First-principles data

(210)-oriented Ba2PdAu surface (#11)
functional: r2SCAN
surface energy: 0.5 J/m²

AgFeSe2 (#33)
functional: r2SCAN
lead of the best altermagnetic order over the best other: 82.3 meV per magnetic atom
mean altermagnetic splitting: 0.015 eV
largest altermagnetic splitting: 0.14 eV

Na2AuAs (Cmcm)
functional: r2SCAN
density: 5.89 g/cm³
energy above competing phases: -78 meV/atom
cohesive energy: 2.70 eV/atom

KAs4O6I (#191)
functional: PBEsol
hole mass (harmonic mean over directions): 0.820 m_e

BaPbF4 (#123)
functional: r2SCAN
magnetic moment: 0.0 μB per atom

ordered Si0.5Ge0.5 (#44)
functional: LDA
calculated band gap: 0.4 eV
observed: Si0.5Ge0.5 (alloy, amorphous): optical gap 1.43 eV (film, hydrogenated a-Si,Ge:H, about 50 at.% Ge, magnetron sputtered, Tauc plot)

LaCrO3 (R-3c), +1.5% uniaxial strain along [0001], other dimensions held
functional: PBEsol
largest spin moment on one atom: 2.546 μB
energy relative to the unstrained cell: 2.140 meV/atom
uniaxial stress, positive in tension: 4.394 GPa
observed: unstrained LaCrO3 (Pnma): ordered moment 2.45 μB (for Cr, 4.2 K)

Au2AgIn (#156)
functional: PBEsol
lowest optical phonon at the zone centre (negative if imaginary): 47.98 cm⁻¹
resistivity from phonons at 300 K (in the basal plane): 9.863 μΩ cm
resistivity from phonons at 300 K (along c): 8.155 μΩ cm
electron-phonon coupling constant λ: 0.329
electrons' mean free path at 300 K: 14.89 nm

ordered K0.5Na0.5H (#166)
functional: the Bethe-Salpeter equation (on r²SCAN's bands)
binding energy of the lowest singlet exciton by the Bethe-Salpeter equation: 1.106 eV
height of the first bright exciton above the lowest singlet: 0.000 meV
total oscillator strength of the first bright exciton: 11.23 per nm³
best-polarised oscillator strength of the first bright exciton: 16.8 per nm³
height of the lowest singlet exciton above the lowest triplet: 386.9 meV

AgRuF7 (#15)
functional: r²SCAN+rVV10
density: 4.30 g/cm³
energy above competing phases: 42 meV/atom
cohesive energy: 3.51 eV/atom

copper zinc silicon sulfide (#31)
functional: an independent-particle absorption spectrum (r²SCAN, shifted to HSE06's gap)
birefringence at 589 nm: 0.091
refractive index at 589 nm: 2.62
calculated height of the onset of absorption above the band gap: 0.27 eV

antifluorite lithium selenide (#225), at 1.5 GPa
functional: PBEsol
volume: 17 Å³ per atom
observed: Li2Se (Fm-3m) at ambient pressure: volume 18.05 Å³/atom (diffraction)

KCuO (Cmcm)
functional: HSE06
volume: 22 Å³ per atom
observed: KCuO (I-4m2): volume 19.82 Å³/atom (diffraction)

scandium oxybromide (#63)
functional: HSE06
calculated band gap: 4.7 eV

TaRhCo2 (#123)
functional: PET-OMat-S (machine-learned potential)
volume: 13 Å³ per atom

ordered K0.5Na0.5C (#62)
functional: r2SCAN
density: 1.87 g/cm³
energy above competing phases: 133 meV/atom
cohesive energy: 4.19 eV/atom